Computed values

r²SCAN gives IrPdZnGa [P4mm] a modulus of elasticity in shear of 64.6 GPa, an E of 175 GPa, a Poisson ratio (ν) of 0.35, a density of 13 g/cm3, a B of 197 GPa and a universal anisotropy index A^U of 1.3.

r²SCAN gives BaSr₃Sn₄O₁₂ [Pm] a modulus of elasticity in shear of 80.9 GPa, an E of 208 GPa, a Poisson ratio (ν) of 0.28, a density of 6.57 g/cm3, a B of 160 GPa and a universal anisotropy index A^U of 0.13.

r²SCAN gives β″-MgAl₃ a modulus of elasticity in shear of 43 GPa and an E of 109 GPa.

r²SCAN+rVV10 predicts that BaTaSe3 [P63/mmc] has a modulus of elasticity in shear of 12.4 GPa, an E of 34.4 GPa, a Poisson ratio (ν) of 0.39, a density of 7.06 g/cm3, a B of 52.0 GPa and a universal anisotropy index A^U of 22.

r²SCAN gives Ca₂YNbO₆ [Pc] a modulus of elasticity in shear of 64.7 GPa, an E of 166 GPa, a Poisson ratio (ν) of 0.28, a density of 4.56 g/cm3, a B of 124 GPa and a universal anisotropy index A^U of 0.24.

r²SCAN gives ZnGaO(BO₃) [Pnma] a modulus of elasticity in shear of 68 GPa and an E of 182 GPa.

r²SCAN predicts that Y₂Pt₃CuSi₄ [P4̄m2] has a modulus of elasticity in shear of 57.9 GPa, an E of 155 GPa, a Poisson ratio (ν) of 0.34, a density of 9.24 g/cm3, a B of 156 GPa and a universal anisotropy index A^U of 0.39.

r²SCAN gives WN [Cm] a modulus of elasticity in shear of 200 GPa, an E of 507 GPa, a Poisson ratio (ν) of 0.27, a density of 15.1 g/cm3, a B of 360 GPa and a universal anisotropy index A^U of 0.13. In the lab, WN (P-6m2) shows a bulk modulus of 383 GPa. In the lab, WN (phase not stated) shows a Young's modulus of 390 GPa (single crystal) and a density of 15940 kg/m³.

r²SCAN gives BaLaGe₂ [Cmcm] a modulus of elasticity in shear of 32.1 GPa, an E of 77.2 GPa, a Poisson ratio (ν) of 0.20, a density of 5.72 g/cm3, a B of 41.8 GPa and a universal anisotropy index A^U of 0.43.

r²SCAN+rVV10 predicts that Mg₂Ag₅Cd [C2/m] has a modulus of elasticity in shear of 29 GPa and an E of 79 GPa.

r²SCAN predicts that KNd(SO₄)₂ [P1̄] has a modulus of elasticity in shear of 24.6 GPa, an E of 61.2 GPa, a Poisson ratio (ν) of 0.24, a density of 3.92 g/cm3, a B of 34.4 GPa and a universal anisotropy index A^U of 2.0. When KNd(SO4)2 (P-1) is measured, the density is 3.7 g/cm³ (triclinic, pycnometry).

r²SCAN gives YHf₆Pt₇Ge₇ [R3] a modulus of elasticity in shear of 54 GPa and an E of 146 GPa.

r²SCAN gives Mg₂CrRh₃ [Cmmm] a modulus of elasticity in shear of 79.1 GPa, an E of 201 GPa, a Poisson ratio (ν) of 0.27, a density of 7.94 g/cm3, a B of 147 GPa and a universal anisotropy index A^U of 0.28.

r²SCAN predicts that TiTa₇Fe₄Ir₆Sn₈ [P4̄2₁m] has a modulus of elasticity in shear of 81 GPa and an E of 211 GPa.

r²SCAN gives KAlSi3O8 [P-1] a modulus of elasticity in shear of 31 GPa and an E of 80 GPa. When it is measured, the shear modulus is 28.1 GPa (microcline, single crystal, 298 K). When KAlSi3O8 (K-feldspar) is measured, the Young's modulus is 61.9 GPa.

r²SCAN+rVV10 predicts that KUSe4 [C2/m] has a modulus of elasticity in shear of 7 GPa and an E of 19 GPa.

r²SCAN+U gives Sr₃Mn₂FeO₉ [P3̄m1] a modulus of elasticity in shear of 106 GPa, an E of 263 GPa, a Poisson ratio (ν) of 0.24, a density of 5.54 g/cm3, a B of 172 GPa and a universal anisotropy index A^U of 0.00.

r²SCAN predicts that HfPt₅As [P4/mmm] has a modulus of elasticity in shear of 54.5 GPa, an E of 150 GPa, a Poisson ratio (ν) of 0.38, a density of 17.6 g/cm3, a B of 205 GPa and a universal anisotropy index A^U of 0.50.

r²SCAN predicts that Fe₃Ni₄Ir [C2/m] has a modulus of elasticity in shear of 92.4 GPa, an E of 242 GPa, a Poisson ratio (ν) of 0.31, a density of 10.6 g/cm3, a B of 215 GPa and a universal anisotropy index A^U of 1.3.

r²SCAN gives Mn₃C [Cmcm] a modulus of elasticity in shear of 76.8 GPa, an E of 187 GPa, a Poisson ratio (ν) of 0.22, a density of 6.90 g/cm3, a B of 107 GPa and a universal anisotropy index A^U of 0.94. Experiment gives Mn3C (Pnma) a density of 7.53 g/cm³ (X-ray).

r²SCAN+U predicts that Mg30CoMnO32 [P4/mmm] has a modulus of elasticity in shear of 130 GPa and an E of 309 GPa.

r²SCAN+rVV10 gives C₁₀H₄N₂S₄ [P2₁/c] a modulus of elasticity in shear of 6.7 GPa, an E of 17.0 GPa, a Poisson ratio (ν) of 0.27, a density of 1.73 g/cm3, a B of 11.9 GPa and a universal anisotropy index A^U of 1.1.

r²SCAN predicts that Cs₂ZnTiO₄ [I4̄] has a modulus of elasticity in shear of 18 GPa and an E of 49 GPa.

r²SCAN predicts that CaAu [Cmcm] has a modulus of elasticity in shear of 20 GPa and an E of 53 GPa.

r²SCAN gives Na₂PdC₂ [P3̄m1] a modulus of elasticity in shear of 21 GPa and an E of 56 GPa.

r²SCAN gives Ti₄CrAu₃ [P4/mmm] a modulus of elasticity in shear of 54.9 GPa, an E of 145 GPa, a Poisson ratio (ν) of 0.32, a density of 10.6 g/cm3, a B of 135 GPa and a universal anisotropy index A^U of 0.42.

r²SCAN predicts that Ti₃SbN [Cmcm] has a modulus of elasticity in shear of 63 GPa and an E of 166 GPa.

r²SCAN predicts that EuLu₂O₄ [Pnma] has a modulus of elasticity in shear of 75.8 GPa, an E of 192 GPa, a Poisson ratio (ν) of 0.26, a density of 9.77 g/cm3, a B of 133 GPa and a universal anisotropy index A^U of 0.16.

r²SCAN gives LaRh₂Zn₄ [P4₂/mnm] a modulus of elasticity in shear of 25.0 GPa, an E of 69.7 GPa, a Poisson ratio (ν) of 0.40, a density of 8.48 g/cm3, a B of 111 GPa and a universal anisotropy index A^U of 0.74.

r²SCAN gives Sc₂MgPd [P4/mmm] a modulus of elasticity in shear of 33.7 GPa, an E of 86.9 GPa, a Poisson ratio (ν) of 0.29, a density of 4.47 g/cm3, a B of 65.4 GPa and a universal anisotropy index A^U of 1.1.

r²SCAN gives BaYCuS₃ [Cmcm] a modulus of elasticity in shear of 30.9 GPa, an E of 78.9 GPa, a Poisson ratio (ν) of 0.27, a density of 4.61 g/cm3, a B of 58.0 GPa and a universal anisotropy index A^U of 1.4.

r²SCAN predicts that Fe₂B [Fddd] has a modulus of elasticity in shear of 134 GPa, an E of 338 GPa, a Poisson ratio (ν) of 0.26, a density of 7.39 g/cm3, a B of 235 GPa and a universal anisotropy index A^U of 0.05. In experiments on Fe2B (I4/mcm), the Young's modulus is 300 GPa, the Poisson's ratio is 0.18, the density is 7.336 g/cm³ (X-ray) and the bulk modulus is 164 GPa.